DFT results

With HSE06, we obtain for RbScO₂ (rubidium scandium oxide) in #194 (external pressure of 6 GPa) a lattice constant a of 3.199 angstrom, a lattice parameter c of 12.53 angstrom, a density of 4.858 g cm⁻³, a nearest-neighbor distance averaged over all atoms of 2.292 angstrom, a shortest Sc–neighbor distance in the first coordination shell of 2.133 angstrom and a longest Sc bond length in the first coordination shell of 2.133 angstrom. Experiment gives RbScO2 (P63/mmc) at ambient pressure a = 3.251, c = 12.786 Å (diffraction). With r2SCAN+rVV10, we obtain for a 2D slab of Sn₂HfSiO₆ in #146 (2-layer slab) a cleavage energy of 0.27 J m⁻². Calculations on InPO4 in Pnma (at 300 K) with r2SCAN yield a lattice thermal conductivity κL in the a direction of 4.6 W/(m·K), a κL along b of 4.1 W/(m·K) and a c-axis lattice thermal conductivity of 3.9 W/(m·K). Calculations on BaCaFeN₂ (barium calcium iron nitride) in #12 with r2SCAN yield an elastic stiffness C44 of 23.0 GPa, an elastic stiffness C55 of 21.4 GPa, an elastic stiffness C66 of 24.0 GPa, an elastic stiffness C15 of -2.7 GPa, an elastic stiffness C25 of -5.2 GPa and an elastic stiffness C35 of 2.3 GPa. With r2SCAN, we obtain for Ti4N5 in P-1 a B0 of 234 GPa. Calculations on interstitial Sb in Ga4AlSb5 in R3m with r2SCAN+rVV10 with HSE06 band edges yield a N_unpaired (q = +1) of 0.00, a N_unpaired (q = 0) of 1 and a N_unpaired (q = -1) of 0.00. Calculations on the V-Pd compound VPd₃ in #194 with r2SCAN yield a Pd quadrupolar coupling constant CQ (absolute value) of 70.0 MHz and a highest nuclear quadrupole resonance frequency of palladium of 20.5 MHz. Calculations on Mn2TiTe4 in C2/m with r2SCAN yield an average Bader volume of Mn of 13.6 Å^3, an average Bader volume of Ti of 11.8 Å^3 and an average Bader volume of Te of 35.9 Å^3. Calculations on Mn substituting for Al (Mn_Al) in silver aluminate in #33 with r2SCAN with HSE06 band edges (remark: further charges may be stable) yield a N_unpaired (q = +2) of 2, a N_unpaired (q = +1) of 3 and a N_unpaired (q = 0) of 4. With HSE06, we obtain for RbLiSnSe₂ (rubidium lithium tin selenide) in #12 a theoretical bandgap energy of 1.77 eV. With r2SCAN, we obtain for Ba₂Ir₂Si₂B in #12 an electron occupation of the 5p subshell per barium atom of 6.0, a centre of gravity of the occupied Ba 5p states with respect to the Fermi energy of -13.75 eV, an electron occupation of the 5d subshell per iridium atom of 8.1, a centre of gravity of the occupied Ir 5d states with respect to the Fermi energy of -3.69 eV, an electron occupation of the 3p subshell per silicon atom of 3.2 and a centre of gravity of the occupied Si 3p states with respect to the Fermi energy of -3.09 eV. Calculations on a Zn monovacancy (V_Zn) in Ba₂ZnO₃ (barium zinc oxide) in #15 with HSE06 yield a (+/0) donor level above the valence band of 0.74 eV, a donor ionization energy (+/0) of 3.67 eV, a (0/2−) transition level above the valence band of 1.11 eV and a (0/2−) transition level below the conduction band of 3.30 eV.